DFT results

Compound & Symmetry & System & Theory & Remark & Result & measured \\
\hline
1L-PtSeS/1L-PtSTe & - & - & HSE06 with r2SCAN's spin-orbit shift & - & computed lower sheet's gap 1.230 eV; computed upper sheet's gap 2.111 eV & - \\
ScZrRuRh & F-43m & - & DFT-r2SCAN & - & interband ε2 (3 eV) 12; interband ε2 (5 eV) 14 & - \\
SrZn₂GaSi & I4mm, no. 107 & ε_[100] = +1.6%, uniaxial & DFT-r2SCAN & - & lowest optical phonon at the zone centre (negative if imaginary) 76.89 cm⁻¹ & - \\
MoO₂(100) (P4₂/mnm) with a ThRh₃(100) (Pm3̄m) overlayer, lattice match 2 & - & - & r2SCAN+rVV10 & - & shortest distance across 2.13 Å & - \\
Na₂ZnPt₂O₆ & C2/m, no. 12 & at a temperature of 300 K & DFT-r2SCAN & - & lattice thermal conductivity 7.9 W/(m K); isotopically pure lattice thermal conductivity 8.0 W/(m K); lattice thermal conductivity in 100 nm grains 5.4 W/(m K); lattice thermal diffusivity 3.0 mm²/s; isochoric heat capacity 2.68 MJ/(m³ K); heat capacity weighted anharmonic linewidth percent of frequency 2.0 & - \\
CsNaTcF₆ & P3̄1c, no. 163 & - & r2SCAN+SOC & - & spin magnetisation 0.19 T & - \\
La3Ag2Au & Cmmm & - & DFT-r2SCAN & - & nearest neighbours (La–Au) 3.22 Å; nearest neighbours (La–Ag) 3.26 Å & - \\
Cu₂ZnGeS₄(103) (I4̄2m) with a Mg(101̄0) (P6₃/mmc) overlayer, lattice match 3 & - & - & r2SCAN+rVV10 & this method failed a lab check: work of separation & work of separation 1.35 J/m² & - \\
F-43m ZnTe(110) on R-3m KTbS2(10-14) & - & - & r2SCAN+rVV10 with HSE06 band edges & 4f levels left out & valence offset (film less substrate) 1.20 eV; conduction offset (film less substrate) 0.0946 eV & - \\
C₁₁H₁₂N₄O₃S & P1̄, no. 2 & - & r2SCAN+rVV10 & - & elastic constant (C24) -2.5 GPa; elastic constant (C25) 6.4 GPa; elastic constant (C26) -1.9 GPa; elastic constant (C34) -3.2 GPa; elastic constant (C35) 5.1 GPa; elastic constant (C36) 0.1 GPa & - \\
monoclinic Cu2SiS3 & Cc & - & DFT-r2SCAN & - & nearest neighbours (Si–S) 2.10 Å; nearest neighbours (Cu–S) 2.27 Å & - \\
Ba2Sr2In3 & R-3m & - & DFT-r2SCAN & - & bulk modulus 20 GPa & - \\
Ca₄Pd₃Si & Pmm2, no. 25 & - & DFT-r2SCAN & - & resistivity times mean free path along worst axis 90.4 ×10⁻¹⁶ Ω m² & - \\
BaLaAgTe₃ & Cmcm, no. 63 & at a temperature of 300 K & r2SCAN+rVV10 & - & frequency below which heat is carried in 100 nm grains (50%) 37 cm-1; frequency below which heat is carried in 100 nm grains (90%) 96 cm-1 & - \\
PbSe(100) (Fm3̄m) with a BiOI(001) (P4/nmm) overlayer & - & - & r2SCAN+rVV10 & - & work of separation 0.284 J/m²; shortest distance across 3.60 Å; interface dipole -0.0381 eV & - \\
FePt₃ & I4/mmm, no. 139 & +1.5% isotropic strain within the (001) plane & DFT (LDA) & - & volume 14 Å³/atom & unstrained FePt3 (Pm-3m): volume = 14.42 Å³/atom (diffraction) \\
Na₂UGeTe₄ & P2/m, no. 10 & - & r2SCAN+rVV10 & - & electron density of states mass 4.0 m_e; effective density of conduction states at 300 K 2e+20 per cm³; distance to the next conduction band of its spin 0.21 eV; distance to the conduction bottom of the other spin 0.95 eV; hole mass 0.96 m_e; hole density of states mass 2.4 m_e & - \\
Be(0001)/C49-structured TiSi₂(001) stack & - & - & r2SCAN+rVV10 & this method failed its lab check & work of separation 2.52 J/m²; work of adhesion (at most twice the metal's surface energy) 2.52 J/m²; contact angle 75 degrees & - \\
LiPd₂Cu₂ & Amm2, no. 38 & - & DFT-r2SCAN & - & phonon-limited resistivity at 300 K along the best direction in r2SCAN 4.03 μΩ cm & - \\
LaTi₀.₂₅Rh₀.₇₅O₃ & Pnma, no. 62 & random solid solution & r2SCAN+U & - & energy of formation -2.8 eV/atom & - \\
ordered Mg₀.₅Zn₀.₅O & P3m1, no. 156 & - & r2SCAN+D3(BJ) & - & computed band gap 2.3 eV & Mg0.5Zn0.5O (alloy, P63mc): band gap = 4.5 eV (film) \\
Ba4Zr3O10 & I4/mmm & K on Ba's site, site 4e at 0 0 0.3, in the growth that favours it most & r2SCAN with HSE06 band edges & - & formation energy with Fermi level at valence band top (charge 0) 1.09 eV; formation energy with Fermi level at valence band top (charge -1) 1.81 eV & - \\
wadeite (K₂ZrSi₃O₉) & - & - & DFT-r2SCAN & - & energy of formation -3.1 eV/atom & formation enthalpy = -4569.9 kJ/mol (wadeite, 298 K, drop-solution calorimetry) \\
ditellurium pentoxide & P2₁, no. 4 & - & DFT-r2SCAN & signs depend on the cell's orientation & electrons' part of the Pockels coefficient (r22) 2.45 pm/V; electrons' part of the Pockels coefficient (r43) 2.29 pm/V; electrons' part of the Pockels coefficient (r32) 1.96 pm/V; electrons' part of the Pockels coefficient (r41) -2.16 pm/V; electrons' part of the Pockels coefficient (r63) -2.25 pm/V; electrons' part of the Pockels coefficient (r52) -2.04 pm/V & - \\
La5Cu5O13 & P4/m & - & DFT-r2SCAN & - & volume 12 Å³/atom & - \\
BaCr₂(P₂O₇)₂ & P1̄, no. 2 & temperature: 600, mass of: Ba, mass: 24.0 & Boltzmann equation in r2SCAN+U, with Ba's mass set to 24 & without scattering by spins & lattice thermal conductivity along b at 600 K by the Boltzmann equation in r2SCAN+U, with one element's mass changed 3.44 W/(m K); lattice thermal conductivity along c at 600 K by the Boltzmann equation in r2SCAN+U, with one element's mass changed 3.60 W/(m K) & - \\
Nb₃Si₂ & P4/mbm, no. 127 & - & DFT-r2SCAN & - & volume 16 Å³/atom & - \\
LaScCu₂Ge₂ & P3̄m1, no. 164 & - & DFT-r2SCAN & - & elastic constant (C11) 201 GPa; elastic constant (C12) 58.1 GPa; elastic constant (C13) 57.9 GPa; elastic constant (C33) 132 GPa; elastic constant (C44) 60.9 GPa; elastic constant (C14) 17.8 GPa & - \\
wolframite-type gallium tantalate & - & - & DFT-r2SCAN & - & nearest neighbours (Ta–O) 1.90 Å; nearest neighbours (Ga–O) 1.95 Å & - \\
CaMg₂AsN & P4/mmm, no. 123 & - & r2SCAN shifted to the HSE06 gap & - & computed onset above band gap 0.09 eV; onset of direct absorption at 10 per μm 1.90 eV; direct absorption at 589 nm 12 per μm; efficiency of an ideal solar cell 0.5 μm thick by direct absorption 19.0 % & - \\
GdRhBr₆ & C2, no. 5 & - & r2SCAN+rVV10 shifted to the HSE06 gap & - & onset of direct absorption at 1 per μm 3.10 eV; computed onset above band gap 0.32 eV; onset of direct absorption at 10 per μm 3.27 eV; direct absorption at 589 nm 0.00 per μm; efficiency of an ideal solar cell 0.5 μm thick by direct absorption 3.3 % & - \\
Ca₄As₃ & Pbam, no. 55 & N_As defect, 8i site at (0.16, 0.18, 0.23) & r2SCAN+rVV10 with HSE06 band edges & further charges may be stable & transition level above valence band (+2/0) 0.22 eV; transition level below conduction band (+2/0) 0.90 eV; transition level above valence band (0/-1) 1.05 eV; transition level below conduction band (0/-1) 0.07 eV & - \\